At the r2SCAN+D3 level, AlB2-type tantalum diboride shows an isotropic shear modulus of 214 GPa, an isotropic Young's modulus of 527 GPa, an isotropic Poisson's ratio of 0.230, an elastic constant C11 of 641 GPa, an elastic constant C12 of 148 GPa and an elastic constant C13 of 222 GPa. When TaB2 (P6/mmm) is measured, the shear modulus is 228 GPa (powder) and the Young's modulus is 550 GPa.

According to r2SCAN+U, Ca2FeOsO6 (P21) has a volume of 11.4 Å³ per atom.